Simulation summary

At the TM level, V2Ir3Al (space group P4/mmm, no. 123) (remark: doubtful: the cell isn't fully relaxed) shows a volume of 13.5 Å³/atom.
At the r2SCAN meta-GGA level, TaW (space group P-1) shows a volume of 16.8 Å³/atom.
According to vdW-DF2, ordered Ge0.25Si0.75O2 (space group Cmmm, no. 65) has a volume of 8.8 Å³/atom.
According to r2SCAN+rVV10, C4H5AgN4S2 (space group P-1) has a volume of 12.2 Å³/atom. In the lab, it shows a volume of 13.21 Å³/atom (293 K, diffraction).
At the PET-OMat-S+D3(BJ) (machine-learned potential) level, Ag2SiSeTe2 (space group Cmc2_1, no. 36) shows a volume of 27.6 Å³/atom.
At the PET-OMAD-S (machine-learned potential) level, Zr2VC3 (space group P-3m1, no. 164) shows a volume of 11.3 Å³/atom.
According to r2SCAN meta-GGA, Sr3Bi9Ta7SiO36 (space group P1, no. 1) has a volume of 13.5 Å³/atom.
At the PET-OMat-S (machine-learned potential) level, MnFeAl4 (space group P4/mmm, no. 123) shows a volume of 13.0 Å³/atom.
At the PET-OMat-S (machine-learned potential) level, ordered Si0.5Sn0.5 (space group Imm2, no. 44) (at 4 GPa) shows a volume of 27.4 Å³/atom.
At the DFT (PBEsol) level, Zn2SnSe2S2 (space group C2, no. 5) shows a volume of 23.4 Å³/atom.
At the r2SCAN meta-GGA level, Tl2Ra2Cu2HgO8 (space group I4mm, no. 107) shows a volume of 15.1 Å³/atom.
At the HSEsol level, Cu3P (space group Pm-3m) shows a volume of 20.6 Å³/atom. Measurements on Cu3P (P63cm) find a volume of 12.48 Å³/atom (diffraction).
According to PET-OMat-S (machine-learned potential), ZnAu (space group R-3m, no. 166) (2 + 2 superlattice) has a volume of 16.7 Å³/atom. Experiment gives ZnAu (Pm-3m) a volume of 16.23 Å³/atom (diffraction).
According to HSEsol, Pb2SeS (space group P-4m2) has a volume of 36.8 Å³/atom.
At the r2SCAN meta-GGA level, La2Te2HF (space group P-6m2, no. 187) shows a volume of 23.7 Å³/atom.
At the r2SCAN meta-GGA level, BaSrPdAg (space group Amm2, no. 38) (-2% biaxial strain in the (001) plane) shows a volume of 30.7 Å³/atom.